First-principles data

crystal & symmetry & case & functional & remark & result & experiment \\
\hline
O-In-Ga-Zn glass (14.3 at.% In, 14.3 at.% Ga and 14.3 at.% Zn, balance O) & - & Sn$_{In}$, mean over sites & hybrid DFT (HSE06) & this method failed its lab check; a learned potential made the glass; often metastable & transition level above valence band (+1/-1) 3.14 eV; transition level below conduction band (+1/-1) -0.45 eV & - \\
PtO2 & R-3m & - & r2SCAN+rVV10 & - & energy above hull 78 meV/atom; cohesive energy 4.53 eV/atom; density 10.65 g/cm³; formation energy with spin-orbit coupling -0.621 eV/atom & PtO2 (phase not stated): density 10200 kg/m³, or 10.2 g/cm³ (298 K), formation enthalpy -134 kJ/mol (298 K) \\
GaCrF$_6$ & R$\bar{3}$ & - & r2SCAN+U & - & electrons per atom (filled shells, Ga 4s) 0.4; band centre from the valence band top (filled shells, Ga 4s) -7.29 eV; electrons per atom (filled shells, Ga 4p) 0.5; band centre from the valence band top (filled shells, Ga 4p) -5.18 eV; electrons per atom (filled shells, Cr 3d) 3.8; band centre from the valence band top (filled shells, Cr 3d) -1.99 eV & - \\
Y$_2$Ir$_3$Ge & R$\bar{3}$m & - & DFT (r2SCAN) & - & interband ε2 (0.5 eV) 65; interband ε2 (0.75 eV) 62; interband ε2 (1 eV) 41; interband ε2 (1.25 eV) 30; interband ε2 (1.5 eV) 26; interband ε2 (2 eV) 23 & - \\
C$_6$H$_5$BrN$_2$O & P2$_1$/c & - & r2SCAN+rVV10 & - & electrons per atom (filled shells, C 2p) 2.6; band centre from the valence band top (filled shells, C 2p) -4.95 eV; electrons per atom (filled shells, H 1s) 0.6; band centre from the valence band top (filled shells, H 1s) -6.31 eV; electrons per atom (filled shells, O 2p) 4.7; band centre from the valence band top (filled shells, O 2p) -2.64 eV & - \\
(001) NiCu surface & C2/m & 4.2 Å film & DFT (r2SCAN) & - & calculated band gap 0.00 eV & - \\
Ag$_3$BeF$_5$ & I4/mcm & - & DFT (r2SCAN) & - & electrons per atom (filled shells, Ag 4d) 9.9; band centre from the valence band top (filled shells, Ag 4d) -1.04 eV; electrons per atom (filled shells, F 2p) 5.7; band centre from the valence band top (filled shells, F 2p) -4.19 eV & - \\
Ba$_5$La$_3$Te$_8$ & R$\bar{3}$m & - & r2SCAN+rVV10 & - & resistivity times mean free path along worst axis 31.0 ×10⁻¹⁶ Ω m² & - \\
ZnBe$_2$Te$_3$ & Imm2 & temperature: 300, mass of: Be, mass: 36.0 & Boltzmann equation in r2SCAN, with Be's mass set to 36 & - & mean lattice thermal conductivity at 300 K by the Boltzmann equation in r2SCAN, with one element's mass changed 19.60 W/(m K); lattice thermal conductivity in its best direction at 300 K by the Boltzmann equation in r2SCAN, with one element's mass changed 21.53 W/(m K); lattice thermal conductivity in its worst direction at 300 K by the Boltzmann equation in r2SCAN, with one element's mass changed 18.18 W/(m K); ratio of the best direction's lattice thermal conductivity to the worst's at 300 K by the Boltzmann equation in r2SCAN, with one element's mass changed 1.18; mean lattice thermal conductivity with one isotope of each element at 300 K by the Boltzmann equation in r2SCAN, with one element's mass changed 20.90 W/(m K); mean width of the phonons, as a share of their frequency, at 300 K by the Boltzmann equation in r2SCAN, with one element's mass changed 0.58 % & - \\
BiInSe$_3$ & R3m & - & optB86b-vdW & - & formation energy -0.44 eV/atom & - \\
MnP-type PtGe & Pnma & Ge migration by the interstitial mechanism, path: the easiest & r2SCAN on a learned potential's paths & - & migration barrier 0.52 eV & - \\
GeTe & Cmcm & - & rVV10 & - & volume 32.1 Å³/atom & GeTe (Fm-3m): volume 27.27 Å³/atom (diffraction) \\
zirconium(0001)/ruthenium(0001) & - & - & r2SCAN+rVV10 & - & work of separation 5.21 J/m²; shortest distance across 2.56 Å; contact potential -0.796 eV & - \\
Sr$_4$AlSi$_3$ & Pmm2 & - & DFT (r2SCAN) & - & plasma frequency 2.14 eV; rms Fermi velocity 4.48 ×10⁵ m/s; resistivity times mean free path 51.6 ×10⁻¹⁶ Ω m²; lowest plasma frequency 0.39 eV; highest plasma frequency 2.77 eV; resistivity times mean free path along best axis 28.7 ×10⁻¹⁶ Ω m² & - \\
Y$_3$Rh$_2$B$_2$N$_3$ & I4/mmm & - & DFT (r2SCAN) & - & colour CIELAB (L*) 64; colour CIELAB (a*) 3; colour CIELAB (b*) 1; colour CIELAB (C*) 3 & - \\
W$_3$Ti & Pm$\bar{3}$n & - & PET-OMAD-S (machine-learned potential) & - & longitudinal speed of sound in a polycrystal 5.150 km/s; transverse speed of sound in a polycrystal 2.815 km/s; elastic Debye temperature 372.1 K & - \\
Sn$_4$SSe$_2$Te & R3m & on the lattice of Ge4SSe2Te & DFT (r2SCAN) & - & mean distance to the nearest neighbour 2.869 Å & - \\
Ag$_3$PS$_4$ & Pmn2$_1$ & - & hybrid DFT (HSE06) & - & calculated least direct gap 2.24 eV & optical gap 2.43 eV (at room temperature, by diffuse reflectance) \\
NbCu$_4$ & I4/m & - & PET-OMat-S (machine-learned potential) & - & lowest optical phonon at the zone centre (negative if imaginary) 121.6 cm⁻¹ & - \\
Ba$_2$MnSi$_2$O$_7$ & P$\bar{4}$2$_1$m & - & r2SCAN+U & - & shear modulus 38 GPa; Young's modulus 100 GPa & - \\
Fe$_7$Al$_2$ & P$\bar{3}$m1 & at 9 GPa & DFT (PBEsol) & - & net magnetic moment 1.39 μB/atom & - \\
VFeRhPt & Pmmm & -0.5% uniaxial strain along [001] & DFT (r2SCAN) & doubtful; without LO-TO splitting & highest zone-center phonon frequency 222 cm-1 & - \\
ScZn$_2$Ga & Cmcm & - & DFT (r2SCAN) & - & field gradient Vzz (Ga) -2.83 ×10²¹ V/m²; field gradient's asymmetry (Ga) 0.76; quadrupole coupling size (Ga) 11.7 MHz; highest NQR line (Ga) 6.39 MHz & - \\
Ca(SCN)$_2$ & C2/c & Si$_{N}$ & r2SCAN with HSE06 band edges & - & unpaired electrons (charge +3) 0.00; unpaired electrons (charge +2) 1; unpaired electrons (charge +1) 0.00; unpaired electrons (charge 0) 1; unpaired electrons (charge -1) 0.00 & - \\
C$_{14}$H$_{17}$NO$_2$ & P2$_1$ & - & r2SCAN+rVV10 & - & distance to the next valence band 0.00 eV & - \\
CsRbNa$_2$Se$_2$ & P4mm & - & hybrid DFT (HSE06) & - & calculated smallest direct gap 2.993 eV; hole mass (harmonic mean over directions) 1.123 m_e & - \\
ordered Ba$_{0.5}$Sr$_{0.5}$HfO$_3$ & I-42m & - & DFT (r2SCAN) & - & calculated band gap 4.50 eV & - \\
ZnZrO$_3$ & Pnma & - & SevenNet-0 (machine-learned potential) & - & lowest optical phonon at the zone centre (negative if imaginary) -53.83 cm⁻¹ & - \\
Ba$_2$RhIrSn$_4$ & Amm2 & - & DFT (r2SCAN) & - & field gradient Vzz (Rh) -3.01 ×10²¹ V/m² & - \\
Ta$_5$W$_4$Cr & P4/mmm & - & DFT (r2SCAN) & - & calculated band gap with spin-orbit coupling 0.00 eV & - \\
spinel HgAl$_2$S$_4$ & - & - & DFT (r2SCAN) & - & field gradient's asymmetry (S) 0.00; quadrupole coupling size (S) 5.83 MHz; highest NQR line (S) 2.91 MHz & - \\
NbSi$_7$C$_3$Ge$_5$ & R3m & - & PET-MAD-S 1.6 (machine-learned potential) & - & volume 17.3 Å³/atom & - \\